DFT results

- PrTiGe (P4/nmm), (100) surface, 4.0 Å film: PBEsol+DMFT Sommerfeld coefficient 20.634 mJ/(mol K²)
- barium plutonium molybdenum oxide (Ba3Pu2MoO9) (P2/m): DFT (r2SCAN) E_above_hull 44 meV per atom, cohesive energy per atom 5.98 eV atom⁻¹, total density of states (TDOS) at EF 0.20 per eV per atom, γ_band 7.0 mJ/(mol K²), density ρ 7.97 g/cm³, E_form (SOC) -3.084 eV atom⁻¹
- Br2ClNY2 (C2/m): r2SCAN+rVV10 vibrational contribution to the entropy at 50 K 19.8 J/(mol K), vibrational contribution to the entropy at 100 K 64.2 J/(mol K), vibrational contribution to the entropy at 200 K 137.4 J/(mol K), vibrational contribution to the entropy at 298 K 189.0 J/(mol K), vibrational contribution to the entropy at 600 K 288.0 J/(mol K), vibrational contribution to the entropy at 1000 K 363.0 J/(mol K)
- lanthanum chromium phosphide (LaCr2P2) (I4/mmm): DFT (r2SCAN) E_above_hull 20 meV per atom, cohesive energy per atom 4.49 eV atom⁻¹, total density of states (TDOS) at EF 0.49 per eV per atom, γ_band 5.75 mJ/(mol K²), density ρ 5.60 g/cm³
- W-Mo compound W3Mo4 (Fmm2), -0.8% strain applied along the [001] axis: PBEsol+DMFT Sommerfeld coefficient 9.611 mJ/(mol K²)
- ZnPo (F-43m): r2SCAN+rVV10 molar heat capacity at constant volume at 50 K 25.4 J/(mol K), molar heat capacity at constant volume at 100 K 39.8 J/(mol K), molar heat capacity at constant volume at 200 K 47.0 J/(mol K), molar heat capacity at constant volume at 298 K 48.6 J/(mol K), molar heat capacity at constant volume at 600 K 49.6 J/(mol K), molar heat capacity at constant volume at 1000 K 49.8 J/(mol K)
- Mg2SiO4 (magnesium orthosilicate) (P1): r2SCAN, harmonic edge wavenumber ratio ν_high/ν_low for the first gap in the r2SCAN lattice vibration spectrum (1 in the absence of a gap) 1.03, zero-point energy (r2SCAN) 86.6 meV per atom, vib. entropy (298 K, r2SCAN) 101.5 J/(mol K); vs observed: Mg2SiO4 (forsterite, Pnma): standard entropy 95.2 J/(mol K) (298 K, calorimetry)
- Ho2O4SSi (Pbcm): DFT (r2SCAN) molar heat capacity at constant volume at 50 K 27.2 J/(mol K), molar heat capacity at constant volume at 100 K 68.8 J/(mol K), molar heat capacity at constant volume at 200 K 120.8 J/(mol K), molar heat capacity at constant volume at 298 K 148.0 J/(mol K), molar heat capacity at constant volume at 600 K 181.6 J/(mol K), molar heat capacity at constant volume at 1000 K 192.0 J/(mol K)
- CaClFeO2 (C2/m): r2SCAN+U molar heat capacity at constant volume at 50 K 18.0 J/(mol K), molar heat capacity at constant volume at 100 K 49.5 J/(mol K), molar heat capacity at constant volume at 200 K 86.5 J/(mol K), molar heat capacity at constant volume at 298 K 103.0 J/(mol K), molar heat capacity at constant volume at 600 K 118.5 J/(mol K), molar heat capacity at constant volume at 1000 K 122.5 J/(mol K)
- Fe-Ni-Pt compound Fe4NiPt5 (P4/mmm): DFT (r2SCAN) E_above_hull 31 meV per atom, cohesive energy per atom 5.47 eV atom⁻¹, total density of states (TDOS) at EF 0.79 per eV per atom, γ_band 18.7 mJ/(mol K²), density ρ 15.19 g/cm³, E_form (SOC) -0.283 eV atom⁻¹
- strontium neodymium ruthenium oxide (Sr2NdRuO6) (P2_1/c): PET-OMat corrected by r2SCAN, by thermodynamic integration heat of fusion by a potential corrected by DFT 214 kJ/mol, volume change on melting (DFT-corrected potential) 18.0 %, melting temperature 1951 K
- Mg-Ti-Sn compound Mg5TiSn2 (C222), at the lattice parameters of Mg5TiAl2: PBEsol+DMFT Sommerfeld coefficient 23.840 mJ/(mol K²)
- silver copper gallium oxide (AgCuGa2O4) (P-6m2): DFT (r2SCAN) molar heat capacity at constant volume at 50 K 29.6 J/(mol K), molar heat capacity at constant volume at 100 K 68.8 J/(mol K), molar heat capacity at constant volume at 200 K 124.8 J/(mol K), molar heat capacity at constant volume at 298 K 156.0 J/(mol K), molar heat capacity at constant volume at 600 K 186.4 J/(mol K), molar heat capacity at constant volume at 1000 K 194.4 J/(mol K)
- La-Pd-Al compound La5Pd2Al (I4/mcm): DFT (r2SCAN) E_above_hull 34 meV per atom, cohesive energy per atom 4.45 eV atom⁻¹, total density of states (TDOS) at EF 0.62 per eV per atom, γ_band 11.68 mJ/(mol K²), density ρ 6.68 g/cm³
- potassium cobalt oxide (K4CoO4) (P4_2/nmc): r2SCAN+U vibrational contribution to the entropy at 50 K 26.1 J/(mol K), vibrational contribution to the entropy at 100 K 86.4 J/(mol K), vibrational contribution to the entropy at 200 K 188.1 J/(mol K), vibrational contribution to the entropy at 298 K 261.9 J/(mol K), vibrational contribution to the entropy at 600 K 405.9 J/(mol K), vibrational contribution to the entropy at 1000 K 518.4 J/(mol K)
- Au4InAl (C2/m): DFT (r2SCAN) E_above_hull 48 meV per atom, cohesive energy per atom 3.50 eV atom⁻¹, total density of states (TDOS) at EF 0.27 per eV per atom, γ_band 3.78 mJ/(mol K²), density ρ 14.36 g/cm³, E_form (SOC) -0.224 eV atom⁻¹
- cesium sodium iridium oxide (Cs2Na2IrO4) (C2/m): DFT (r2SCAN) vibrational contribution to the entropy at 50 K 41.4 J/(mol K), vibrational contribution to the entropy at 100 K 107.1 J/(mol K), vibrational contribution to the entropy at 200 K 209.7 J/(mol K), vibrational contribution to the entropy at 298 K 282.6 J/(mol K), vibrational contribution to the entropy at 600 K 426.6 J/(mol K), vibrational contribution to the entropy at 1000 K 538.2 J/(mol K)
- calcium vanadium nitride (Ca3VN3) (Cmcm): DFT (r2SCAN) molar heat capacity at constant volume at 50 K 16.8 J/(mol K), molar heat capacity at constant volume at 100 K 62.3 J/(mol K), molar heat capacity at constant volume at 200 K 116.9 J/(mol K), molar heat capacity at constant volume at 298 K 140.7 J/(mol K), molar heat capacity at constant volume at 600 K 163.8 J/(mol K), molar heat capacity at constant volume at 1000 K 170.8 J/(mol K)
- GeNi2SbTi2 (I-42d): DFT (r2SCAN) E_above_hull 39 meV per atom, cohesive energy per atom 4.82 eV atom⁻¹, total density of states (TDOS) at EF 0.55 per eV per atom, γ_band 7.74 mJ/(mol K²), density ρ 7.05 g/cm³, E_form (SOC) -0.639 eV atom⁻¹
- Ba-Pd-Pt-In compound Ba8PdPt2In (P2/m): DFT (r2SCAN) E_above_hull 64 meV per atom, cohesive energy per atom 3.37 eV atom⁻¹, total density of states (TDOS) at EF 0.51 per eV per atom, γ_band 14.4 mJ/(mol K²), density ρ 4.96 g/cm³, E_form (SOC) -0.499 eV atom⁻¹
- lanthanum cobalt germanide (LaCo4Ge2) (P4_2/mnm): DFT (r2SCAN) E_above_hull 180 meV per atom, cohesive energy per atom 4.57 eV atom⁻¹, total density of states (TDOS) at EF 0.61 per eV per atom, γ_band 10.08 mJ/(mol K²), density ρ 8.03 g/cm³
- Mo-Fe compound MoFe4 (I4/m): DFT (r2SCAN) E_above_hull 77 meV per atom, cohesive energy per atom 4.78 eV atom⁻¹, total density of states (TDOS) at EF 0.51 per eV per atom, γ_band 6.05 mJ/(mol K²), density ρ 8.58 g/cm³
- Na5Np3O12 (P-62m): r2SCAN+U E_above_hull 48 meV per atom, total density of states (TDOS) at EF 0.36 per eV per atom, γ_band 16.8 mJ/(mol K²), density ρ 6.15 g/cm³, density of states at the Fermi level with spin-orbit coupling 0.36 per eV per atom
- Ca-Cu-Au compound Ca2CuAu7 (P-4m2): DFT (r2SCAN) E_above_hull 79 meV per atom, cohesive energy per atom 3.64 eV atom⁻¹, total density of states (TDOS) at EF 0.42 per eV per atom, γ_band 10.0 mJ/(mol K²), density ρ 12.32 g/cm³, E_form (SOC) -0.440 eV atom⁻¹
- Cu3Si (tricopper silicide) (I4/mmm): DFT (r2SCAN) molar heat capacity at constant volume at 50 K 21.2 J/(mol K), molar heat capacity at constant volume at 100 K 57.2 J/(mol K), molar heat capacity at constant volume at 200 K 85.2 J/(mol K), molar heat capacity at constant volume at 298 K 92.8 J/(mol K), molar heat capacity at constant volume at 600 K 98.0 J/(mol K), molar heat capacity at constant volume at 1000 K 99.2 J/(mol K)
- W-Rh-Al compound WRh2Al (I4/mmm): PBEsol+DMFT Sommerfeld coefficient 11.644 mJ/(mol K²)
- La3Ni2PtSn3 (P-62m): DFT (r2SCAN) E_above_hull 55 meV per atom, cohesive energy per atom 4.84 eV atom⁻¹, total density of states (TDOS) at EF 0.26 per eV per atom, γ_band 5.40 mJ/(mol K²), density ρ 8.78 g/cm³, E_form (SOC) -0.774 eV atom⁻¹
- Mg-Co-Sn compound Mg2CoSn (P6_3/mmc), +2% strain applied along the [11-20] axis: PBEsol+DMFT Sommerfeld coefficient 8.016 mJ/(mol K²)
- TaS2 (tantalum(IV) sulfide) (C2/m): r2SCAN+rVV10 E_above_hull 20 meV per atom, cohesive energy per atom 6.02 eV atom⁻¹, total density of states (TDOS) at EF 0.38 per eV per atom, γ_band 2.70 mJ/(mol K²), density ρ 6.96 g/cm³, E_form (SOC) -1.183 eV atom⁻¹; vs observed: TaS2 (1T, P-3m1): Sommerfeld coefficient 1.401 mJ/(mol K²) (powder, quenched; linear fit, large low-T deviation, may include impurity contribution, low-temperature heat capacity); TaS2 (P63/mmc): formation enthalpy -354 kJ/mol (powder, Kubaschewski's thermochemical tables); TaS2 (phase not stated): cohesive energy 5.87 eV per atom; TaS2 (trigonal): density 7.1 g/cm³ (powder, pyknometric)
- cadmium tungsten niobium nitride (Cd2WNbN4) (P-6m2): PBEsol+DMFT Sommerfeld coefficient 10.632 mJ/(mol K²)
- Mg2CrRh3 (Cmmm): DFT (r2SCAN) E_above_hull 0.0 meV per atom, cohesive energy per atom 4.26 eV atom⁻¹, total density of states (TDOS) at EF 0.36 per eV per atom, γ_band 5.10 mJ/(mol K²), density ρ 7.94 g/cm³
- gadolinium zinc oxide (Gd3ZnO) (Pm-3m): DFT (r2SCAN) E_above_hull 79 meV per atom, cohesive energy per atom 4.58 eV atom⁻¹, total density of states (TDOS) at EF 0.52 per eV per atom, γ_band 6.15 mJ/(mol K²), density ρ 8.43 g/cm³